Calculations on a Ba_{Cu} center in α-BaCu2Se2 (4c site (0.06, 0.25, 0.89), most favorable growth conditions for this defect) with r²SCAN with HSE06 band edges (remark: further charges may be stable) yield a formation energy (EF = Eg/2) of 4.48 eV. With HSE06, we obtain for V3O4F2 [P-1, triclinic] a calculated band-gap energy of 1.1 eV. In the lab, YOs2 (P63/mmc) shows a formation enthalpy of -74.4 kJ/mol (powder, direct synthesis calorimetry at 1473 K). With vdW-DF-cx, we obtain for hexagonal Laves phase YOs2 an E_form of -0.3 eV/atom. With r²SCAN+rVV10 shifted to the HSE06 gap, we obtain for K2CuBr2Cl2 [Cmmm] a calculated absorption onset relative to the band gap of 0.14 eV, an energy at which direct absorption first reaches 10 per micrometre of 2.56 eV, a linear absorption coefficient (direct transitions, 589 nm) of 0.00 per μm and a η_max of an ideal 0.5 μm thick solar cell (direct transitions only) of 7.0 %. With r2SCAN, we obtain for Th3Au4 [R-3] a principal EFG component Vzz at the Th site of 19.3 ×10²¹ V/m², a magnitude of CQ(Th) of 1449 MHz and a highest pure quadrupole resonance frequency of thorium of 434 MHz. With PET-OMAD-S (machine-learned potential), we obtain for In4SSe [C2/m, monoclinic] (under biaxial strain of +2% in the (001) plane, other dimensions fixed) a lowest zone-center optical phonon frequency (negative if imaginary) of 37.40 cm-1. With r2SCAN, we obtain for ZrFeIr [Imma, orthorhombic] a Zr 4d partial density of states at the Fermi level per eV per Zr atom of 0.50, a Fe 3d partial density of states at the Fermi level per eV per Fe atom of 0.48 and an Ir 5d partial density of states at the Fermi level per eV per Ir atom of 0.30. With HSE06, we obtain for Cs(NH3)2Te [C2/c] a calculated band-gap energy of 0.0 eV. With r2SCAN, we obtain for WPt9In2 [P4/mmm, tetragonal] a W 5d PDOS per atom integrated over occupied states of 4.7, a normalized first moment of the occupied W 5d projected density of states about EF of -4.24 eV, a Pt 5d PDOS per atom integrated over occupied states of 9.0, a normalized first moment of the occupied Pt 5d projected density of states about EF of -3.65 eV, an In 5s PDOS per atom integrated over occupied states of 1.2 and a normalized first moment of the occupied In 5s projected density of states about EF of -6.66 eV. With r2SCAN, we obtain for WRu3 [Pmm2] a real part ε1 of the complex permittivity for 633 nm light of -0.53 and an ε″(633 nm) of 39. With r²SCAN+rVV10, we obtain for ZrRuI6 [P31m, trigonal] an upper limit of the phonon spectrum of 234 cm-1, a highest long-wavelength LO phonon frequency ωLO of 231 cm-1, an average phonon wavenumber of 109 cm-1, a Debye temperature ΘD based on the mean phonon frequency ⟨ω⟩ of 208 K, a largest gap in the phonon spectrum of 28 cm-1 and a zero-point energy of 20.2 meV atom⁻¹. Calculations on CuCrS2 [P3m1, trigonal] with r2SCAN yield an ab-plane effective electron mass of 1.8 m0 and an effective electron mass in the c direction of 3.6 m0. Calculations on Rh6CuZn [C2/m, monoclinic] with r2SCAN yield an optical absorption per unit volume of a small spherical particle in water between 400 and 700 nm of 8.3 μm²/μm³ and an optical absorption per unit volume of a small spherical particle in water between 700 and 1350 nm of 2.1 μm²/μm³. Calculations on HfZnAl [Imma, orthorhombic] with r2SCAN yield a calculated fundamental gap including spin–orbit effects of 0.00 eV. Calculations on Ba3Ni2O5 [P2221, orthorhombic] with r²SCAN+U yield a total magnetic moment per atom of 0.0 μ_B/atom. Calculations on a Sb_{Ge} center in Zn2Ge2As3P [C2, monoclinic] with r²SCAN with HSE06 band edges yield a 300 K emission peak width (FWHM) for capture of a VBM hole by the 0 charge state of 0.24 eV. Calculations on a N_{S} center in hexagonal Y2O2S [P-3m1, trigonal] with r²SCAN with HSE06 band edges yield a PL band width W(300 K) for electron capture by the 0 state of 0.54 eV. With HSE06, we obtain for Ra2ZrSi2O8 [C2/m] a calculated band-gap energy of 5.8 eV. With LAK, we obtain for TlAgMnSnI6 [R3, rhombohedral] (remark: doubtful: it includes the strain energy of another functional's geometry) an E_form of -0.8 eV/atom. With r²SCAN+rVV10, we obtain for CaYbInS4 [Pnma] a mean atomic volume of 25 A^3/atom. Calculations on Lu substituting for Sc in Sc2Si3 [Fdd2] (1 in 12) with rev-vdW-DF2 yield a DOS within ~0.4 eV of EF of 0.391 states/eV per atom. Calculations on Cu2ZnFeAl3Te8 [P-421m, tetragonal] with HSE06 yield a calculated band-gap energy of 1.0 eV. With DD-RSH-CAM, we obtain for a Mo_{V} center in zircon ScVO4 (remark: further charges may be stable) an ε(+1/0) − Ev of 4.49 eV and an Ec − ε(+1/0) of 1.15 eV. Calculations on Ti3Al5 [Cmmm, orthorhombic] with r2SCAN yield an ε2 at 3 eV excluding the intraband (Drude) term of 15 and an ε2 at 5 eV excluding the intraband (Drude) term of 12. Calculations on ZnS2O7 [P-1, triclinic] with HSE06 yield a calculated lowest direct bandgap of 7.00 eV and a calculated fundamental gap including spin–orbit effects of 7.00 eV. With r²SCAN+U, we obtain for K6Cu2O5 [C2/m, monoclinic] an E_form of -1.2 eV/atom. Calculations on Ca2Pt7Al12 [P-6, hexagonal] with r2SCAN yield an unscreened free-carrier plasma energy ħω_p of 3.77 eV, a lowest of the three principal unscreened plasma energies of 2.48 eV, a position of the lowest plasmon resonance of 17.56 eV, a plasmonic quality factor −ε1/ε2 at 633 nm of 0.20, an opaque-surface solar absorptance α_sol of 39 % and a visible light transmittance of a 10 nm film of 27 %. Calculations on NbSi [P213, cubic] with HISS yield a DOS within ~0.2 eV of EF of 0.274 states/eV per atom. Calculations on negative charge carriers (e⁻) in Sr2ScAlS5 [Cmc21, orthorhombic] with HSE06 + spin-orbit coupling yield a Seebeck coefficient α for a doping density of 1e+18/cm³ at 600 K of -545 uV/K, a Seebeck coefficient α for a doping density of 1e+19/cm³ at 600 K of -348 uV/K, a Seebeck coefficient α for a doping density of 1e+20/cm³ at 600 K of -166 uV/K and a Seebeck coefficient α for a doping density of 1e+21/cm³ at 600 K of -31 uV/K. With PBEsol, we obtain for W2Nb [Cmmm] (on the lattice of W2Re) a lowest zone-center optical phonon frequency (negative if imaginary) of 131.9 cm-1. Calculations on Zn3TiO5 [P-3c1, trigonal] with r2SCAN yield a total magnetic moment per atom of 0.0 μ_B/atom. With r2SCAN, we obtain for Ca2SnGeN4 [Pmn21] a ΔE_hull of 96 meV atom⁻¹, a cohesive energy of 4.42 eV/atom, a density of 4.48 g/cm³ and a formation enthalpy with spin-orbit coupling of -0.607 eV/atom.